Simulation summary

YLa<sub>2</sub>O<sub>4</sub> in Fd-3m
functional: r2SCAN meta-GGA
net moment: 0.00 μB per atom

Tl3LaTe2O9 in P63/mmc
functional: r2SCAN meta-GGA
energy above hull: 17 meV/atom
cohesive energy: 4.20 eV/atom
density: 7.71 g/cm³
formation energy with spin-orbit coupling: -1.464 eV/atom

RuTaSi in Cmcm
functional: MACE-MPA-0 (machine-learned potential)
lowest optical phonon at the zone centre (negative if imaginary): 83.20 cm⁻¹

SrCaCrNbO6 in Pc
functional: r²SCAN+U
largest spin moment within a sphere: 2.38 μB
best other order less best altermagnet: -0.6 meV per magnetic atom

RuP3O9 in P21/c
functional: r2SCAN meta-GGA
elastic constant (C46): 3.7 GPa

monoclinic Ga<sub>2</sub>O<sub>3</sub>, C<sub>O</sub> defect, site 4i at 0.5 0 0.76
functional: HSE06 hybrid DFT
remark: further charges may be stable
transition level above valence band (0/-1): 3.72 eV
transition level below conduction band (0/-1): 0.49 eV

Fr2KCdF6 in Fm-3m
functional: r2SCAN meta-GGA
sizes of spin moments (with spin-orbit coupling, Cd): 0.20 μB
net spin moment (with spin-orbit coupling): 1.00 μB per formula unit

Al<sub>5</sub>Cu<sub>4</sub>La<sub>2</sub> in Fmmm
functional: r2SCAN meta-GGA
shear modulus: 41.2 GPa
Young's modulus: 106 GPa
Poisson ratio: 0.28
density: 5.42 g/cm³
hydrostatic bulk modulus: 78.0 GPa
universal anisotropy index: 1.4

Y4HfC9 in I4/mmm
functional: r2SCAN meta-GGA
volume: 13.6 Å³ per atom

VMo<sub>2</sub>HfC<sub>4</sub> in I4/mmm
functional: GGA-PBEsol
calculated band gap: 0.00 eV

RbN<sub>3</sub> in R-3m
functional: GGA-PBEsol
lowest optical phonon at the zone centre (negative if imaginary): 116.0 cm⁻¹
mean electronic relative permittivity: 2.238
long-wavelength refractive index (mean over directions): 1.496
birefringence (extraordinary less ordinary index): 0.368

MoHf<sub>3</sub> in Immm
functional: GGA-PBEsol
remark: without LO-TO splitting
top optical phonon: 193 cm⁻¹

MoTc4Si3 in C2/m, (11-2) surface
functional: r2SCAN meta-GGA
work function: 4.72 eV

BaSiN<sub>2</sub> in Cmce, v<sub>N</sub> defect, site 8f at 0 0.1 0.42, in the growth that favours it most
functional: r²SCAN with HSE06 band edges
formation energy with Fermi level in mid gap: 1.44 eV

BaCuSb in P63/mmc
functional: r2SCAN meta-GGA
volume: 29.4 Å³ per atom

Sr6Bi2PSe in P21/c
functional: r²SCAN+rVV10
magnetisation: 0.031 T
spin polarisation at Fermi level: 91 %

Y<sub>4</sub>SbTe<sub>2</sub>S in P2/m
functional: r²SCAN+rVV10
unscreened plasma energy of free electrons: 3.27 eV
least unscreened plasma energy over polarisations: 2.65 eV
lowest plasmon: 15.83 eV
sunlight absorbed by an opaque piece: 58 %
daylight through a 10 nm film: 53 %
width of hyperbolic range: 0.00 eV

GaHfSi in Imma
functional: r²SCAN+SOC
density of states within about 0.2 eV of the Fermi level: 0.576 states/eV per atom

Pt<sub>2</sub>RhRuFe<sub>2</sub> in P4mm, 1 + 1 superlattice
functional: DFT-LDA
remark: not the ground state
volume: 12.8 Å³ per atom

Ga<sub>4</sub>Ir<sub>2</sub>CoLa in R-3m
functional: r2SCAN meta-GGA
mean Bader basin volume (La): 23.1 Å³
mean Bader basin volume (Co): 11.4 Å³
mean Bader basin volume (Ir): 22.7 Å³
mean Bader basin volume (Ga): 14.0 Å³

Gd<sub>2</sub>H<sub>4</sub>Te in R-3m
functional: r2SCAN meta-GGA
energy above hull: 15 meV/atom
cohesive energy: 3.75 eV/atom
density: 7.41 g/cm³
formation energy with spin-orbit coupling: -0.940 eV/atom

Al<sub>5</sub>BN<sub>6</sub> in P31m
functional: HSE06 hybrid DFT
calculated smallest direct gap: 5.998 eV

CaGa2Se2Te2 in Cccm
functional: HSE06 hybrid DFT
lowest optical phonon at the zone centre (negative if imaginary): 35.89 cm⁻¹

Zr<sub>4</sub>HfSe<sub>10</sub> in P-3m1, +2% uniaxial strain along [11-20]
functional: r²SCAN+rVV10
lowest optical phonon at the zone centre (negative if imaginary): 13.38 cm⁻¹

Sn<sub>2</sub>GaPd<sub>4</sub>Ca in R-3m
functional: r2SCAN meta-GGA
wavelength (dip in reflectance): 400 nm
reflectance (dip in reflectance): 37 %

Zr<sub>3</sub>N<sub>2</sub> in P-3m1
functional: r2SCAN meta-GGA
volume: 14.5 Å³ per atom

AgBSe<sub>2</sub> in C2/c
functional: r2SCAN meta-GGA
energy of formation: -0.10 eV per atom

PrFeSi2 in Cmcm
functional: r2SCAN meta-GGA
elastic constant (C44): 78.5 GPa
elastic constant (C55): 83.4 GPa
elastic constant (C66): 81.0 GPa

Cu3Mg(OH)6Cl2 in P-3m1
functional: revTPSS
longitudinal speed of sound: 4.93 km/s
transverse speed of sound: 2.80 km/s
Debye temperature: 414 K

ZrHf<sub>4</sub>N<sub>6</sub> in Cmcm
functional: r2SCAN meta-GGA
remark: metallic, and in good metals electrons carry most of the heat
bulk over shear modulus: 1.90
longitudinal sound speed: 6.05 km/s
transverse sound speed: 3.36 km/s
mean sound speed: 3.75 km/s
Debye temperature: 488 K
minimum lattice thermal conductivity: 1.4 W/(m K)

Te in Pm-3m
functional: WC
volume: 31.2 Å³ per atom
measured: Te (P3121): volume 33.94 Å³/atom (diffraction)

SiAsS in P-1
functional: HSE06 hybrid DFT
calculated layer band gap: 2.54 eV